Calculations on Nb4V in I4/m with DFT (r2SCAN) yield a mean atomic volume of 17.1 A^3/atom.

Calculations on ZrTe$_{5}$ in Cmcm, #63 ((001) in-plane biaxial strain of -3%) with r²SCAN+D3(BJ) yield a mean atomic volume of 32.2 A^3/atom.

Calculations on Rh$_{2}$O$_{3}$ in R$\bar{3}$c, #167 with DFT (r2SCAN) yield a mean atomic volume of 10.6 A^3/atom.

With DFT (r2SCAN), we obtain for Sc$_{2}$SiS in I4$_{1}$/amd, #141 a mean atomic volume of 19.2 A^3/atom.

Calculations on HfPd$_{2}$Ag in P4/mmm, #123 with DFT (r2SCAN) yield a mean atomic volume of 16.7 A^3/atom.

With DFT-PBEsol, we obtain for FeRhNi$_{4}$ in Amm2, #38 ((001) in-plane biaxial strain of -1%) a mean atomic volume of 11.0 A^3/atom.

Calculations on Ca$_{11}$AlP$_{9}$ in Iba2, #45 with DFT (r2SCAN) yield a mean atomic volume of 22.9 A^3/atom.

Calculations on Ni3Pd3InSn in Pm with DFT-PBEsol yield a mean atomic volume of 14.2 A^3/atom.

Calculations on Y$_{2}$MgCu$_{3}$Ge$_{4}$ in P$\bar{4}$m2, #115 with DFT (r2SCAN) yield a mean atomic volume of 17.7 A^3/atom.

With DFT (r2SCAN), we obtain for Sc$_{2}$Ni$_{3}$Pd$_{3}$ in Pmmm, #47 a mean atomic volume of 14.1 A^3/atom.

With DFT-PBEsol, we obtain for 10H-SiC in P3m1, #156 (P = 12 GPa) a mean atomic volume of 9.8 A^3/atom. When SiC (P3m1) at ambient pressure is measured, the volume is 10.34 Å³/atom (diffraction).

Calculations on Sn3S2Se4 in P3m1 (-1% uniaxial strain along [0001]) with r²SCAN+D3(BJ) yield a mean atomic volume of 25.0 A^3/atom.

With SevenNet-l3i5 (machine-learned potential), we obtain for CsIn$_{4}$I$_{5}$ in I4/m, #87 a mean atomic volume of 46.3 A^3/atom.

Calculations on SiO2 in P6322 with SevenNet-l3i5 (machine-learned potential) yield a mean atomic volume of 16.3 A^3/atom. Experiment gives SiO2 (P3121) a volume of 12.62 Å³/atom (diffraction).

With DFT (r2SCAN), we obtain for Hf$_{2}$NbB$_{2}$ in P4/mbm, #127 a mean atomic volume of 13.9 A^3/atom.

With TPSS, we obtain for Y$_{4}$PSe$_{2}$S in P2/m, #10 a mean atomic volume of 22.9 A^3/atom.

Calculations on C12H20Cl2CuN4O12 in P-1 with r²SCAN+rVV10 yield a mean atomic volume of 9.3 A^3/atom.

With DFT (r2SCAN), we obtain for CsHfAsS in P21/m a mean atomic volume of 27.2 A^3/atom.

With CHGNet 0.3.0 (machine-learned potential), we obtain for TiV$_{3}$C$_{3}$ in R3m, #160 ((0001) in-plane biaxial strain of -1.5%) a mean atomic volume of 10.1 A^3/atom.

Calculations on Y2Sc2AlN5 in R3m (-2% uniaxial strain along [1-100]) with hybrid DFT (HSE06) yield a mean atomic volume of 11.8 A^3/atom.

Calculations on ZrTi2Al4 in I4/mmm with DFT (r2SCAN) yield a mean atomic volume of 17.2 A^3/atom.

Calculations on Cs$_{2}$CuAuI$_{6}$ in I4/mmm, #139 with MACE-MPA-0 (machine-learned potential) yield a mean atomic volume of 43.3 A^3/atom.

Calculations on CaSe$_{2}$ in C2/c, #15 with r²SCAN+rVV10 yield a mean atomic volume of 25.4 A^3/atom.

With DFT (r2SCAN), we obtain for Ba$_{2}$Al$_{3}$InO$_{8}$ in P3, #143 a mean atomic volume of 15.9 A^3/atom.